Calculated properties

Calculations on triclinic C₃H₇FeN₂O₂S (space group P1̄, no. 2) with r²SCAN+rVV10 yield an elastic shear modulus of 4.3 GPa, a Young's modulus E of 11.5 GPa, a Poisson's ratio ν of 0.33, a volumetric mass density of 1.89 g/cm^3, a B of 11.0 GPa and an elastic anisotropy index Aᵁ of 3.2. With r2SCAN meta-GGA, we obtain for hexagonal SrPt₃Ge₂ (space group P6₃/mmc, no. 194) an interband part of Im ε(ω) at a photon energy of 3 eV of 9.8 and an interband part of Im ε(ω) at a photon energy of 5 eV of 6.8. Calculations on a Li substitutional on Sr in double perovskite Sr₂ScTaO₆ (space group P2₁/c, no. 14) (in the growth that favours it most) with r²SCAN with HSE06 band edges yield a formation energy (E_F = E_g/2) of 0.50 eV. Calculations on the triclinic Ba₃Ga₄O₉(010) surface (space group P1̄, no. 2) (O-terminated, with 2 Ga beneath and, on the other side, Ba-terminated, with O beneath) with r2SCAN meta-GGA yield a mean E_surf of 0.90 J m⁻², an energy of occupied surface states above the valence band maximum of 0.32 eV and a mean surface stress (f_xx + f_yy)/2 (tension positive) of -0.1 N/m. With r²SCAN+SOC, we obtain for p-type conduction in tetragonal Zn₃WN₄ (space group I4̄2m, no. 121) a Seebeck coefficient S at T = 300 K and doping concentration 1e+18 cm⁻³ of 673 uV/K, a Seebeck coefficient S at T = 300 K and doping concentration 1e+19 cm⁻³ of 475 uV/K, a Seebeck coefficient S at T = 300 K and doping concentration 1e+20 cm⁻³ of 284 uV/K and a Seebeck coefficient S at T = 300 K and doping concentration 1e+21 cm⁻³ of 115 uV/K. With HSE06 hybrid DFT, we obtain for orthorhombic ordered TiP₀.₂₅Sb₀.₆₂₅As₀.₁₂₅ (space group Fmm2, no. 42) (remark: doubtful: it includes the strain energy of another functional's geometry) a ΔE_f of -0.72 eV per atom. With r²SCAN+rVV10, we obtain for monoclinic Ba₃O₂Br (space group P2₁/m, no. 11) a cell volume per atom of 33.3 Å³/atom. With r2SCAN meta-GGA, we obtain for orthorhombic Ca₃Cu₁₂NiO₁₆ (space group Fmm2, no. 42) a max. atomic moment of 0.54 μ_B and a μ_0M of 0.00 T. With HSE06+SOC, we obtain for Al2BiAs (space group I-42d) a σ_aa/τ at zero doping and T = 600 K of 7.7e-05 ×10¹⁸ per Ω m s, a σ_aa/τ at zero doping and T = 900 K of 0.0061 ×10¹⁸ per Ω m s, an intrinsic c-axis conductivity normalised by the relaxation time τ at 600 K of 7e-05 ×10¹⁸ per Ω m s and an intrinsic c-axis conductivity normalised by the relaxation time τ at 900 K of 0.0050 ×10¹⁸ per Ω m s. Calculations on tetragonal Nb₂Ge (space group I4/mmm, no. 139) with r2SCAN meta-GGA yield a K_0 of 180 GPa. With r2SCAN meta-GGA, we obtain for tetragonal Sc₂TiZn (space group P4/mmm, no. 123) a cell volume per atom of 19.6 Å³/atom. With r2SCAN meta-GGA, we obtain for NiAs-type barium oxide a dominant Raman mode frequency of 79 cm^-1, an area percentage of the strongest Raman peak of 100, a Raman scattering efficiency of the most intense mode of 220 ×10⁻⁹ per cm per sr, a combined scattering efficiency of all Raman-active modes of 220 ×10⁻⁹ per cm per sr and an average electronic dielectric constant of 4.18. Experimentally, BaO (Fm-3m) has an electronic permittivity of 3.83. With r2SCAN meta-GGA, we obtain for tetragonal Sr₂CuIO₆ (space group I4/m, no. 87) a ⟨V_Bader⟩(Sr) of 16.2 Å^3, a ⟨V_Bader⟩(Cu) of 9.4 Å^3, a ⟨V_Bader⟩(I) of 9.3 Å^3 and a ⟨V_Bader⟩(O) of 12.9 Å^3. Calculations on a N substitutional on Te in orthorhombic KNaTe (space group Pnma, no. 62) with HSE06 hybrid DFT yield an E(0/−1) - E_VBM of 2.30 eV and an E_CBM - E(0/−1) of 0.60 eV. Calculations on monoclinic Rb₃As₂ (space group C2/c, no. 15) with HSE06 hybrid DFT yield a theoretical band gap of 0.16 eV. Calculations on rhombohedral Sc₈As₃Te₄Se (space group R3̄m, no. 166) with r2SCAN meta-GGA yield a ⟨V_Bader⟩(Sc) of 11.9 Å^3, a ⟨V_Bader⟩(As) of 31.2 Å^3, a ⟨V_Bader⟩(Te) of 37.1 Å^3 and a ⟨V_Bader⟩(Se) of 30.2 Å^3.